Computed values

hexagonal potassium bismuthide (space group P6₃/mmc), (0001) face, 10.9 Å thick film | r²SCAN+SOC (remark: doubtful: it includes the strain energy of another functional's geometry) | surface formation energy: 0.2 J m⁻²
trigonal Ca₂MgS₃ (space group P-3m1) | PBEsol | low-frequency dielectric constant: 13
cubic platinum pernitride (PtN₂) (space group Pa-3), conduction electrons | r²SCAN with spin–orbit coupling | peak thermoelectric power factor per relaxation time at room temperature: 72 ×10¹⁰ W/(m K² s) | peak thermoelectric power factor per relaxation time at 600 K: 170 ×10¹⁰ W/(m K² s) | peak thermoelectric power factor per relaxation time at 900 K: 220 ×10¹⁰ W/(m K² s)
hexagonal Ru (0001)/half-Heusler YPtSb (110) | r²SCAN+rVV10 with HSE06 band edges (remark: this method failed a lab check: a barrier's change between two metals on one substrate) | barrier height ΦBn: 0.68 eV | barrier height ΦBp: -0.03 eV
Ruddlesden-Popper Ba₂ZrO₄, ε_[100] = +1%, uniaxial | r2SCAN | mean atomic volume: 17 Å^3/atom; vs expt.: unstrained Ba2ZrO4 (I4/mmm): volume 17.16 Å³/atom (diffraction)
Zn2C (space group P63/mmc) | SevenNet-0 (machine-learned potential) | softest optical mode frequency at q = 0 (negative if unstable): 35.66 cm⁻¹
hexagonal Dy₃CoGaSe₇ (space group P6₃) | r2SCAN (remark: 4f levels left out; 4f moments left out) | first-order pressure coefficient of the electronic gap: -41.3 meV/GPa | computed ∂Eg/∂(ln V): 2.35 eV | computed hydrostatic deformation potential of the lowest direct gap (dE/d ln V): 2.34 eV | relative change in magnetic moment per unit volumetric strain, (dM/M)/(dV/V): 0.18 | B: 56.9 GPa
YVO4 (space group P4/nbm) | HSE06 | computed minimum direct energy gap: 3.76 eV | computed Eg^SOC: 3.75 eV; vs expt.: YVO4 (I41/amd): optical gap 3.78 eV (at an unstated temperature, by optical absorption, on a single crystal); YVO4 (zircon, I41/amd): band gap 3.8 eV (single crystal, optical absorption and reflectance)